{"formula": "Sc-Zr-In compound ScZrIn2", "sg": "Pmmm, #47", "xc": "DFT-r2SCAN", "formation energy relative to the convex hull [meV/atom]": 11, "cohesive energy per atom [eV atom⁻¹]": 4.11, "D(EF) [per eV per atom]": 0.51, "bare Sommerfeld coefficient [mJ/(mol K²)]": 4.80, "ρ_calc [g/cm³]": 6.87}
{"formula": "copper cobalt selenide (Cu3Co3Se8)", "sg": "R-3m, #166", "xc": "DFT-r2SCAN", "formation energy relative to the convex hull [meV/atom]": 23, "cohesive energy per atom [eV atom⁻¹]": 3.58, "D(EF) [per eV per atom]": 0.48, "bare Sommerfeld coefficient [mJ/(mol K²)]": 16.0, "ρ_calc [g/cm³]": 6.57}
{"formula": "GePd4Sc2Si", "sg": "Amm2, #38", "xc": "DFT-r2SCAN", "formation energy relative to the convex hull [meV/atom]": 39, "cohesive energy per atom [eV atom⁻¹]": 5.02, "D(EF) [per eV per atom]": 0.39, "bare Sommerfeld coefficient [mJ/(mol K²)]": 7.36, "ρ_calc [g/cm³]": 7.88}
{"formula": "La-Ag-Ga compound LaAgGa3", "sg": "I-4m2, #119", "xc": "DFT-r2SCAN", "formation energy relative to the convex hull [meV/atom]": 0.0, "cohesive energy per atom [eV atom⁻¹]": 3.64, "D(EF) [per eV per atom]": 0.27, "bare Sommerfeld coefficient [mJ/(mol K²)]": 3.20, "ρ_calc [g/cm³]": 7.41}
{"formula": "palladium indium antimonide (Pd9In2Sb)", "sg": "P4/mmm, #123", "xc": "DFT-r2SCAN", "formation energy relative to the convex hull [meV/atom]": 15, "cohesive energy per atom [eV atom⁻¹]": 4.15, "D(EF) [per eV per atom]": 0.53, "bare Sommerfeld coefficient [mJ/(mol K²)]": 15.0, "ρ_calc [g/cm³]": 11.29, "ΔHf (incl. SOC) [eV atom⁻¹]": -0.458}
{"formula": "MnPd6Au", "sg": "P4/mmm", "xc": "DFT-r2SCAN", "formation energy relative to the convex hull [meV/atom]": 4, "cohesive energy per atom [eV atom⁻¹]": 4.13, "D(EF) [per eV per atom]": 0.88, "bare Sommerfeld coefficient [mJ/(mol K²)]": 16.56, "ρ_calc [g/cm³]": 12.15, "ΔHf (incl. SOC) [eV atom⁻¹]": -0.221}
{"formula": "CaNbPd6", "sg": "P4/mmm", "xc": "DFT-r2SCAN", "formation energy relative to the convex hull [meV/atom]": 0.0, "cohesive energy per atom [eV atom⁻¹]": 4.67, "D(EF) [per eV per atom]": 0.21, "bare Sommerfeld coefficient [mJ/(mol K²)]": 4.00, "ρ_calc [g/cm³]": 9.94}
{"formula": "Ag-In-Ga compound AgIn2Ga2", "sg": "P4/mbm, #127", "xc": "DFT-r2SCAN", "formation energy relative to the convex hull [meV/atom]": 123, "cohesive energy per atom [eV atom⁻¹]": 2.59, "D(EF) [per eV per atom]": 0.39, "bare Sommerfeld coefficient [mJ/(mol K²)]": 4.65, "ρ_calc [g/cm³]": 7.41}
{"formula": "francium europium fluoride (Fr2EuF4)", "sg": "I4/mmm, #139", "xc": "DFT-r2SCAN", "formation energy relative to the convex hull [meV/atom]": 2, "D(EF) [per eV per atom]": 0.40, "bare Sommerfeld coefficient [mJ/(mol K²)]": 6.51, "ρ_calc [g/cm³]": 6.41, "ΔHf (incl. SOC) [eV atom⁻¹]": -3.329}
{"formula": "Ta-Mo-Zn compound TaMoZn4", "sg": "F-43m, #216", "xc": "DFT-r2SCAN", "formation energy relative to the convex hull [meV/atom]": 0.0, "cohesive energy per atom [eV atom⁻¹]": 3.38, "D(EF) [per eV per atom]": 0.40, "bare Sommerfeld coefficient [mJ/(mol K²)]": 5.70, "ρ_calc [g/cm³]": 10.59, "ΔHf (incl. SOC) [eV atom⁻¹]": -0.135}
{"formula": "Sc-Pd-Bi compound ScPd8Bi2", "sg": "C2/m, #12", "xc": "DFT-r2SCAN", "formation energy relative to the convex hull [meV/atom]": 40, "cohesive energy per atom [eV atom⁻¹]": 4.21, "D(EF) [per eV per atom]": 0.44, "bare Sommerfeld coefficient [mJ/(mol K²)]": 11.4, "ρ_calc [g/cm³]": 11.42, "ΔHf (incl. SOC) [eV atom⁻¹]": -0.409}
{"formula": "La-Pt-Sn compound La5Pt2Sn", "sg": "I4/mcm, #140", "xc": "DFT-r2SCAN", "formation energy relative to the convex hull [meV/atom]": 10, "cohesive energy per atom [eV atom⁻¹]": 5.23, "D(EF) [per eV per atom]": 0.83, "bare Sommerfeld coefficient [mJ/(mol K²)]": 15.60, "ρ_calc [g/cm³]": 8.33, "ΔHf (incl. SOC) [eV atom⁻¹]": -0.944}
{"formula": "Ni-Zn-Ga compound Ni3ZnGa3", "sg": "R-3m, #166", "xc": "DFT-r2SCAN", "formation energy relative to the convex hull [meV/atom]": 84, "cohesive energy per atom [eV atom⁻¹]": 3.73, "D(EF) [per eV per atom]": 0.49, "bare Sommerfeld coefficient [mJ/(mol K²)]": 8.05, "ρ_calc [g/cm³]": 8.15, "expt.": "Ni3ZnGa3 (Ga4Ni3 type, Ia-3d): density = 8.01 g/cm³ (X-ray diffraction)"}
{"formula": "Sc5Pt4Ge6", "sg": "Immm", "xc": "DFT-r2SCAN", "formation energy relative to the convex hull [meV/atom]": 36, "cohesive energy per atom [eV atom⁻¹]": 5.41, "D(EF) [per eV per atom]": 0.27, "bare Sommerfeld coefficient [mJ/(mol K²)]": 9.4, "ρ_calc [g/cm³]": 9.11, "ΔHf (incl. SOC) [eV atom⁻¹]": -0.990}
{"formula": "Zr-Ag-Zn compound ZrAgZn", "sg": "P-6m2, #187", "xc": "DFT-r2SCAN", "formation energy relative to the convex hull [meV/atom]": 51, "cohesive energy per atom [eV atom⁻¹]": 3.52, "D(EF) [per eV per atom]": 0.58, "bare Sommerfeld coefficient [mJ/(mol K²)]": 4.11, "ρ_calc [g/cm³]": 8.27}
{"formula": "yttrium tungsten nitride (YWN2)", "sg": "Pnma, #62", "xc": "DFT-r2SCAN", "formation energy relative to the convex hull [meV/atom]": 0.0, "cohesive energy per atom [eV atom⁻¹]": 6.67, "D(EF) [per eV per atom]": 0.06, "bare Sommerfeld coefficient [mJ/(mol K²)]": 0.52, "ρ_calc [g/cm³]": 10.43, "ΔHf (incl. SOC) [eV atom⁻¹]": -1.243}
{"formula": "LaNiSi", "sg": "P213", "xc": "DFT-r2SCAN", "formation energy relative to the convex hull [meV/atom]": 0.0, "cohesive energy per atom [eV atom⁻¹]": 5.18, "D(EF) [per eV per atom]": 0.88, "bare Sommerfeld coefficient [mJ/(mol K²)]": 6.21, "ρ_calc [g/cm³]": 6.21, "expt.": "LaNiSi (I41md): Sommerfeld coefficient = 8.88 mJ/(mol K²) (from the normal-state heat capacity, on a polycrystal)"}
{"formula": "Ba-Zn-Ga compound Ba2ZnGa2", "sg": "C2/m, #12", "xc": "DFT-r2SCAN", "formation energy relative to the convex hull [meV/atom]": 50, "cohesive energy per atom [eV atom⁻¹]": 2.64, "D(EF) [per eV per atom]": 0.69, "bare Sommerfeld coefficient [mJ/(mol K²)]": 8.15, "ρ_calc [g/cm³]": 5.41}
{"formula": "Ti-Ir-Pt compound Ti5Ir4Pt", "sg": "P4/mmm, #123", "xc": "DFT-r2SCAN", "formation energy relative to the convex hull [meV/atom]": 27, "cohesive energy per atom [eV atom⁻¹]": 6.70, "D(EF) [per eV per atom]": 0.82, "bare Sommerfeld coefficient [mJ/(mol K²)]": 19.3, "ρ_calc [g/cm³]": 13.31, "ΔHf (incl. SOC) [eV atom⁻¹]": -0.932}
{"formula": "Nb2CoB2", "sg": "Immm", "xc": "DFT-r2SCAN", "formation energy relative to the convex hull [meV/atom]": 42, "cohesive energy per atom [eV atom⁻¹]": 6.63, "D(EF) [per eV per atom]": 0.45, "bare Sommerfeld coefficient [mJ/(mol K²)]": 5.25, "ρ_calc [g/cm³]": 7.99}
{"formula": "Ir-Zn-Al compound Ir4ZnAl3", "sg": "R-3m, #166", "xc": "DFT-r2SCAN", "formation energy relative to the convex hull [meV/atom]": 0.0, "cohesive energy per atom [eV atom⁻¹]": 5.98, "D(EF) [per eV per atom]": 0.13, "bare Sommerfeld coefficient [mJ/(mol K²)]": 2.56, "ρ_calc [g/cm³]": 14.17, "ΔHf (incl. SOC) [eV atom⁻¹]": -0.862}
{"formula": "LaCF", "sg": "C2/m", "xc": "DFT-r2SCAN", "formation energy relative to the convex hull [meV/atom]": 0.0, "cohesive energy per atom [eV atom⁻¹]": 6.36, "D(EF) [per eV per atom]": 0.26, "bare Sommerfeld coefficient [mJ/(mol K²)]": 1.83, "ρ_calc [g/cm³]": 5.67}
{"formula": "Ta2MnRu", "sg": "P4/mmm", "xc": "DFT-r2SCAN", "formation energy relative to the convex hull [meV/atom]": 24, "cohesive energy per atom [eV atom⁻¹]": 6.62, "D(EF) [per eV per atom]": 0.46, "bare Sommerfeld coefficient [mJ/(mol K²)]": 4.40, "ρ_calc [g/cm³]": 14.45, "ΔHf (incl. SOC) [eV atom⁻¹]": -0.276}
{"formula": "yttrium cobalt aluminum carbide (YCo2AlC)", "sg": "Cmcm, #63", "xc": "DFT-r2SCAN", "formation energy relative to the convex hull [meV/atom]": 95, "cohesive energy per atom [eV atom⁻¹]": 5.30, "D(EF) [per eV per atom]": 0.51, "bare Sommerfeld coefficient [mJ/(mol K²)]": 6.00, "ρ_calc [g/cm³]": 6.00}